Laboratory data

- TaCo2 (MgCu2 type (C15), Fd-3m, 24 atoms per cell): cell volume (experimental) 305.1 Å³, or 12.71 Å³ per atom
- KFeSO4F (Pna21, 64 atoms per cell, 295 K, diffraction): cell volume (experimental) 934.7 Å³, or 14.61 Å³ per atom
- Zr4Al3 (hexagonal, P6/mmm, 7 atoms per cell): cell volume (experimental) 137.7 Å³, or 19.67 Å³ per atom
- NaNiBP2O11 (P6122, 96 atoms per cell, 293 K, diffraction): cell volume (experimental) 1207 Å³, or 12.57 Å³ per atom
- Cu12Sb4S13 (tetrahedrite, I-43m, 58 atoms per cell, 298 K, X-ray diffraction): cell volume (experimental) 1101 Å³, or 18.99 Å³ per atom
- BaCo3P4O14 (P21/c, 44 atoms per cell, 293 K, diffraction): cell volume (experimental) 527.5 Å³, or 11.99 Å³ per atom
- Zn2SiO4 (R-3, R-3, hexagonal axes, 126 atoms per cell): cell volume (experimental) 1566 Å³, or 12.43 Å³ per atom
- Mn2TiO4 (tetragonal, P4122, 28 atoms per cell): cell volume (experimental) 326 Å³, or 11.64 Å³ per atom
- CdH3C2SN3Cl2 (P21/c, 48 atoms per cell, 297 K, diffraction): cell volume (experimental) 708.9 Å³, or 14.77 Å³ per atom
- CdSnO3 (Pnma, Z = 4, single crystal, 300 K): cell volume (experimental) 239.7 Å³, or 11.98 Å³ per atom
- Si4Ag10O13 (P-1, 54 atoms per cell, diffraction): cell volume (experimental) 733.3 Å³, or 13.58 Å³ per atom
- GdBrH2 (R-3m, hexagonal axes, Z = 6): cell volume (experimental) 391.6 Å³, or 16.32 Å³ per atom
- Co2Pu (cF24, Fd-3m, 24 atoms per cell): cell volume (experimental) 354.9 Å³, or 14.79 Å³ per atom
- GdFe4As12 (filled skutterudite, Im-3, Z = 2, polycrystal, powder X-ray diffraction): cell volume (experimental) 572.3 Å³, or 16.83 Å³ per atom
- LiBH14C6O2F4 (P212121, Z = 4, 110 K, diffraction): cell volume (experimental) 1034 Å³, or 9.23 Å³ per atom
- CdSr (CsCl type, Pm-3m, Z = 1): cell volume (experimental) 64.53 Å³, or 32.26 Å³ per atom